Computed values

RbScO2 [R-3m, #166] / r²SCAN / shear modulus: 65.2 GPa / Young's modulus: 163 GPa / Poisson ratio: 0.25 / density: 4.60 g/cm³ / hydrostatic bulk modulus: 106 GPa / universal anisotropy index: 0.64
Ca3AlN3 [P21/c, #14], nitrogen-on-aluminum antisite (N_Al), at the chemical potential limit most favorable to the defect / r2SCAN with HSE06 band edges / formation energy with Fermi level at valence band top (charge +2): 1.76 eV / formation energy with Fermi level at valence band top (charge +1): 3.56 eV / formation energy with Fermi level at valence band top (charge -1): 6.38 eV / formation energy with Fermi level at valence band top (charge -2): 8.15 eV / formation energy with Fermi level at valence band top (charge -3): 10.75 eV / formation energy with Fermi level at valence band top (charge -4): 13.54 eV
cubic BaCl2 / r2SCAN+rVV10 / energy above hull: 15 meV/atom / cohesive energy: 4.63 eV/atom / density: 3.57 g/cm³ [observed: BaCl2 (Pnma): cohesive energy = 4.42 eV per atom (heats of formation), density = 3.9 g/cm³ (given as relative density)]
In2Ga2As3Sb [Amm2, #38] / r2SCAN+SOC / volume: 27 Å³/atom
Ag3Ba2SrAsSb2 [Amm2, #38] / HSE06 / calculated band gap: 0.0 eV
Al2SeSCl2 [Pm, #6] / HSE06+D3 / median energy of the optical transitions: 8.893 eV
Sc2MgCrC [P4/mmm] / r²SCAN / colour CIELAB (L*): 75 / colour CIELAB (a*): -1 / colour CIELAB (b*): 1 / colour CIELAB (C*): 2
YbNiGa4 [Cmcm, #63] / r²SCAN / mean Bader charge (Yb): 1.36 e / mean Bader charge (Ni): -0.73 e / mean Bader charge (Ga): -0.16 e
Zr3RhPd2 [Cmmm] / r²SCAN / nearest neighbours (Zr–Rh): 2.80 Å / nearest neighbours (Zr–Pd): 2.84 Å
D022 VPd3 [I4/mmm], (101) surface, ending in half a plane of Pd over Pd and V / r²SCAN / outer atoms move out from slab middle (Pd): -0.07 Å
CaSiN2 [Pbca, #61], with r2SCAN cell and atomic positions / r2SCANh / calculated band gap: 4.7 eV [observed: optical gap = 4.16 eV (orthorhombic, approximate value, diffuse reflection spectrum)]
CrNi14Pt [P4/mmm] / r²SCAN / mean Bader basin volume (Cr): 10.0 Å³ / mean Bader basin volume (Ni): 10.8 Å³ / mean Bader basin volume (Pt): 16.2 Å³
Zr2TaAu [Pmmm, #47] / r²SCAN / states at the Fermi level: 0.82 per eV per atom
CmCuZnP2 [P3m1, #156] / r²SCAN / sunlight absorbed by an opaque piece: 57 % / daylight through a 10 nm film: 30 % / width of hyperbolic range: 0.00 eV / mean interband ε2 from 800 to 2500 nm: 6.4
TaMnRuGa [F-43m, #216] / r²SCAN / permittivity at 633 nm (ε1): 10 / permittivity at 633 nm (ε2): 21
YSc2Rh3 [P4/mmm] / r²SCAN / reflectance (450 nm): 30 % / reflectance (550 nm): 46 % / reflectance (633 nm): 54 % / reflectance (650 nm): 55 %
SrCuMn2F8 [Cmmm, #65] / MACE-MPA-0 (machine-learned potential) / volume: 15 Å³/atom
Mg2IrGa6 [P-3m1, #164] / r²SCAN / interband ε2 (3 eV): 21 / interband ε2 (5 eV): 7.4
TiMo5RuAg [Pmm2] / PET-MAD-S 1.6 (machine-learned potential) / shear modulus (Hill average): 78.19 GPa / Young's modulus (Hill average): 205.9 GPa / Poisson's ratio (Hill average): 0.317 / longitudinal speed of sound in a polycrystal: 5.425 km/s / transverse speed of sound in a polycrystal: 2.811 km/s / elastic Debye temperature: 376.1 K
Sr3CuAg2 [Pnma, #62] / r²SCAN / mean Bader basin volume (Sr): 24.1 Å³ / mean Bader basin volume (Cu): 26.7 Å³ / mean Bader basin volume (Ag): 43.3 Å³
B2NSb, sheet / r²SCAN / lattice constant a: 5.072 Å / lattice constant b: 5.298 Å / mean distance to the nearest neighbour: 1.653 Å / height between the outermost atoms: 2.795 Å / shortest distance from N to its first shell of neighbours: 1.462 Å / longest distance from N to its first shell of neighbours: 1.463 Å
CoCrSe4 [P2/m] / r2SCAN+SOC / spin magnetisation: 0.27 T
orthorhombic MgSiN2 [Pna21, #33] / HSE06 / calculated band gap: 5.5 eV [observed: band gap = 5.6 eV (wurtzite-type superstructure, orthorhombic, powder, X-ray absorption and emission spectroscopy)]
Li2HgSiS2Se2 [Fmm2, #42] / r²SCAN / formation energy: -0.9 eV/atom